{"formula": "BaV2P2O10 (P21/c, 60 atoms per cell, diffraction)", "source": "experimental", "unit cell volume": "780.6 Å³, or 13.01 Å³ per atom"}
{"formula": "Y (hcp, P63/mmc, 2 atoms per cell)", "source": "experimental", "unit cell volume": "65.91 Å³, or 32.95 Å³ per atom"}
{"formula": "Mg (hP2, P63/mmc, 2 atoms per cell, 298 K)", "source": "experimental", "unit cell volume": "46.48 Å³, or 23.24 Å³ per atom"}
{"formula": "Cd3P2 (P42/nmc, Z = 8, diffraction)", "source": "experimental", "unit cell volume": "940 Å³, or 23.50 Å³ per atom"}